With r2SCAN, we obtain for orthorhombic Na4TiO(PO4)2 [Aem2, No. 39] a crystallographic density Dx of 2.79 g cm⁻³, an E_compound − E_competing phases of -12 meV/atom and an atomisation energy per atom of 5.19 eV atom⁻¹.

With rSCAN, we obtain for alpha-Hf a DOS near EF (about ±0.2 eV) of 0.649 states/eV per atom and a Fermi velocity averaged over the Fermi surface of 4.652 10⁵ m/s.

With MACE-MPA-0 (machine-learned potential), we obtain for tetragonal CuIr [P4/mmm, No. 123] (remark: without LO-TO splitting) a top zone-centre optical mode of 209 cm-1.

With r2SCAN, we obtain for hexagonal LuIrAs [P-62m, No. 189] a computed VBM–CBM gap of 0.00 eV.

Calculations on hexagonal Zr5Pb3N [P6_3/mcm, No. 193] with a learned potential, quasi-harmonic to first order, on a structure that the potential relaxed and DFT didn't yield a mean linear thermal expansivity at room temperature calculated with a machine-learned force field (MLFF) of 9.8 ppm/°C, a mean linear thermal expansion coefficient from 300 to 1000 K predicted by a machine-learning potential of 10.2 ppm/°C, a thermodynamic Grüneisen parameter at room temperature computed with a machine-learned interatomic potential of 1.87, an αV KT (300 K, ML potential) of 3.60 MPa/K, a linear thermal expansion coefficient along the a axis at room temperature from a machine-learning potential of 7.3 ppm/°C and a coefficient of thermal expansion in the b direction at room temperature calculated with a machine learning interatomic potential of 7.3 ppm/°C.

Experiment gives YOF (R-3m) a formation enthalpy of -1235 kJ/mol (powder, 298 K, oxide melt drop solution calorimetry). Calculations on trigonal YOF with MS2 (remark: doubtful: it includes the strain energy of another functional's geometry) yield a ΔEf of -4.04 eV atom⁻¹.

With r2SCAN+U, we obtain for orthorhombic Ag2Fe3O2F7 [Ima2, No. 46] a crystallographic density Dx of 5.09 g cm⁻³ and an E_compound − E_competing phases of 36 meV/atom.

With HSE06, we obtain for monoclinic Li2MnO2 [C2, No. 5] a computed VBM–CBM gap of 2.65 eV.